SrI₂ in Pnma | r2SCAN+rVV10 | electron density-of-states effective mass 0.73 mₑ | N_c at room temperature 1.6e+19 cm⁻³ | E_CB2 − E_CB1 0.20 eV | effective hole mass 1.4 mₑ | valence band DOS mass 1.9 mₑ | effective density of states in the valence band at room temperature 6.4e+19 cm⁻³
ZnAl2O4 spinel in Fd-3m, interstitial Al, in the growth that favours it most | r2SCAN with HSE06 band edges | energy of formation for net charge +1 with the electron chemical potential at the VBM 4.91 eV | energy of formation for net charge 0 with the electron chemical potential at the VBM 10.82 eV
VRuTe3 in R-3 | PET-OMat-S (machine-learned potential) | cell volume per atom 23.4 Å3/atom
Ba₂(O₂)F₂ in C2/m | r2SCAN meta-GGA | magnitude of the O quadrupole coupling constant 18.4 MHz | highest-frequency O NQR line 5.51 MHz | V_zz(F) 0.54 ×10²¹ V/m² | EFG asymmetry (F) 0.80
YNbSi in I4/mmm | PET-OMat-S (machine-learned potential) | heat of formation -0.63 eV/atom
C36 NbZn₂ in P6₃/mmc | r2SCAN meta-GGA | crystallographic density D_x 8.40 g/cc | signed distance to the hull of all other phases (positive above) -28 meV atom⁻¹ | cohesive energy 3.36 eV/atom | density of states at the Fermi level 0.28 per eV per atom
δ′-Ti₂N, biaxially strained by -3% in the (100) plane | r2SCAN meta-GGA | cell volume per atom 12.1 Å3/atom; vs lab value: unstrained Ti2N (I41/amd): volume = 12.58 Å³/atom (diffraction)
Pb₃Cd₂S₅ in I4/mmm | MACE-MPA-0 (machine-learned potential) | lowest q = 0 optical phonon frequency ν_opt (minus sign if imaginary) -83.78 cm⁻¹
La₂Co₃NiSi₄ in P4̄m2 | r2SCAN meta-GGA (remark: metallic, and in good metals electrons carry most of the heat) | bulk modulus divided by modulus of rigidity 1.55 | speed of sound (longitudinal) 5.80 km s⁻¹ | transverse sound velocity 3.42 km s⁻¹ | mean sound speed 3.79 km s⁻¹ | Θ_D 445 K | amorphous limit of the lattice thermal conductivity 1.1 W/(m·K)
SrIr₂O₆ in P3̄1m, [0001] axis strained uniaxially by +1.5% | r2SCAN meta-GGA | mean transverse strain ε_trans -0.262 %
ScZrAu₂ in P4/mmm | r2SCAN meta-GGA | heat of formation -0.69 eV/atom
Sc₅As₄Se in I4/m | DFT (PBEsol) | C33 217.7 GPa | C44 45.18 GPa | VRH Poisson's ratio 0.232 | longitudinal acoustic velocity (polycrystalline average) 5.852 km s⁻¹ | shear sound speed (polycrystalline) 3.457 km s⁻¹ | Debye temperature from elastic wave velocities 421.7 K
La₂Ir₃Sn in R3̄m | r2SCAN meta-GGA | plasma frequency 4.09 eV | rms Fermi velocity ⟨v_F²⟩^(1/2) 4.43 ×10⁵ m/s | ρ·λ 14.0 ×10⁻¹⁶ Ω m² | ω_p,min 3.60 eV | Drude plasma energy (maximum over directions) 4.91 eV | ρλ along the most favorable axis 10.5 ×10⁻¹⁶ Ω m²
V₂Mo₁₃ in P1̄ | r2SCAN meta-GGA | V-3d N(E_F) per eV per V atom 0.57 | Mo-4d N(E_F) per eV per Mo atom 0.37
La2AuGa3 in Pmm2 | r2SCAN meta-GGA | ρλ product along the least favorable axis 27.2 ×10⁻¹⁶ Ω m²
Fe₂Rh₅Pd in I4/mmm | DFT (PBEsol) | cell volume per atom 13.2 Å3/atom
WMo2Cl12 in P-31m | r2SCAN+U+rVV10 shifted to the HSE06 gap | ordinary refractive index at 589 nm 2.68 | refractive index n_c at 589 nm 2.38
mcconnellite (CuCrO₂) | r2SCAN meta-GGA | bulk elastic modulus 173 GPa; vs lab value: bulk modulus = 156 GPa (delafossite, powder, 298 K, 3rd-order Birch-Murnaghan fit, high-pressure XRD)
CaLaCu₂ in P2₁/m | r2SCAN meta-GGA | bulk elastic modulus 43 GPa
perovskite ErNiO₃ in Pnma | r2SCAN meta-GGA (remark: 4f moments left out) | max. atomic moment 1.32 Bohr magnetons | saturation magnetic polarisation J_s 0.23 T | energy change from FM to the most stable non-FM ordering 12 meV per magnetic atom
beta-Ga₂O₃ in C2/m, (S_O + F_O) complex | HSE06 hybrid DFT (remark: shallow levels aren't counted) | q_min (most negative stable charge) 1 e
RuCu4Al5 in C2/m | DFT (PBEsol) | bulk elastic modulus 134 GPa
ZrIn₂Al in I4̄m2 | AM05 | mean density of states in a window of roughly ±0.2 eV centred on E_F 0.359 states/eV per atom | mean magnitude of the group velocity on the Fermi surface 6.105 10⁵ m/s
ZnV₂O₄ in I4₁/a, V 2p3/2 level | r2SCAN+U | binding energy relative to the valence band maximum 514.59 eV